- AlAsB2P2 (I-4m2), ε = +1.5% along [001], all other strain components zero: GGA-PBEsol mean distance to the nearest neighbour 2.092 Å, shortest distance from As to its first shell of neighbours 2.106 Å, longest distance from As to its first shell of neighbours 2.106 Å
- Cs2I6KSc (Fm-3m): r2SCAN+rVV10 volume 46.0 Å³/atom
- Al2C3PaY (Cm): r²SCAN density 6.74 g/cm³, cohesive energy 6.27 eV/atom
- CuAl2-type dimolybdenum boride: r²SCAN width of the hyperbolic range of photon energy 0.00 eV, chroma C* 3, lightness L* 80, redness a* -2, yellowness b* 2, least plasma energy over polarisations 5.57 eV
- In2SeS (R3m), sheet, 1 layer: r2SCAN+D3(BJ) cleavage energy 0.26 J/m2
- germanium (P-6m2), without spin polarization: r²SCAN volume 23.0 Å³/atom; vs observed: Ge (Fd-3m): volume 22.63 Å³/atom (diffraction)
- Zr2AlN (P63/mmc), compare: mixture: PBE against the same mixture energy in PBE above the mixture of its competing phases 24 meV per atom
- HfPtSe4 (C2/m), atomically thin sheet, 2-layer-thick film: PET-MAD-S 1.6+D3(BJ) (machine-learned potential) cleavage energy 0.37 J/m2